[HSE06] Rb2K2ZnCdPbSn in Cm, 1 + 1 superlattice: E_f = -0.18 eV atom⁻¹
[r2SCAN] Ga1 Ni2 Tm6 in Immm: interband contribution to ε_2 at 0.5 eV = 64, interband contribution to ε_2 at 0.75 eV = 42, interband contribution to ε_2 at 1 eV = 41, interband contribution to ε_2 at 1.25 eV = 31, interband contribution to ε_2 at 1.5 eV = 29, interband contribution to ε_2 at 2 eV = 21
[r2SCAN+rVV10] K4 Np3 S8 Y1 in R3̄m: V_zz(Y) = 1.77 ×10²¹ V/m², electric field gradient asymmetry η at the yttrium nucleus = 0.00
[r2SCAN] Ga10 O19 Si2 in Cmc2₁: average partial charge on gallium by Bader partitioning = 2.00 e, average partial charge on silicon by Bader partitioning = 3.31 e, average partial charge on oxygen by Bader partitioning = -1.40 e
[r2SCAN] In9 K1 Ni2(202̄1) surface in P6/mmm, non-spin-polarized: surface energy per unit area = 0.53 J m⁻²
[r2SCAN] Co2 Pt1 V2 in P4/mbm: rigidity modulus = 117 GPa, elastic modulus = 301 GPa, ν = 0.29, mass density = 11.3 g/cm^3, hydrostatic bulk modulus = 236 GPa, elastic anisotropy index Aᵁ = 0.03
[r2SCAN+rVV10 with HSE06 band edges] Cu(001)/orthorhombic perovskite-structured YAlO₃(100) interface: E_c − E_F at the interface = 3.20 eV
[r2SCAN] Co1 Ni1 Sn4 Y2 in Pm: mean atomic volume = 22.0 Å³/atom
[r2SCAN] CaCu5-type SrCu5 in P6/mmm: F_vib(50 K) = 26 meV per atom, F_vib(100 K) = 21 meV per atom, F_vib(200 K) = 0.0 meV per atom, F_vib(298 K) = -33 meV per atom, F_vib(600 K) = -177 meV per atom, F_vib(1000 K) = -428 meV per atom
[HSE06] cubic CoSe₂ in Pa3̄: E_f = -0.39 eV atom⁻¹; vs measured: formation enthalpy = -92.5 kJ/mol, or -0.32 eV/atom (298.15 K, from cell measurements at 343 to 431 K, electrochemical cell)
[r2SCAN] Fe1 Pd1 in R3̄m: magnetic moment = 1.69 μB/atom; vs measured: Fe0.5Pd0.5 (alloy, Fm-3m): saturation moment per atom = 1.604 μB
[r2SCAN] Ge1 Si1 Ti1 in Fdd2: rigidity modulus = 106.4 GPa, elastic modulus = 253 GPa
[r2SCAN] Au1 Mg6 Pd2 in P3̄m1: unscreened plasma frequency = 6.70 eV, rms electron group velocity at E_F = 9.82 ×10⁵ m/s, ρ_0 × λ = 11.1 ×10⁻¹⁶ Ω m², lowest plasma frequency ω_p = 6.02 eV, maximum Drude plasma frequency = 7.02 eV, resistivity scaling figure of merit ρλ for the best axis = 10.3 ×10⁻¹⁶ Ω m²
[MACE-MPA-0 (machine-learned potential)] Zr2V3Cr in R-3m (remark: doubtful: it relaxed to a cell whose proportions differ from the given one's by over 8%; without LO-TO splitting): maximum zone-center phonon frequency (no LO-TO splitting) = 186 cm^-1
[r2SCAN with HSE06 band edges] Mg5 S1 Se4 in Immm, Hᵢ center, growth conditions most conducive to defect formation: defect formation energy at the valence band maximum (q = +1) = 0.59 eV, defect formation energy at the valence band maximum (q = -1) = 4.89 eV
[r2SCAN] TaNb2Au in Cmmm: E_f = -0.12 eV atom⁻¹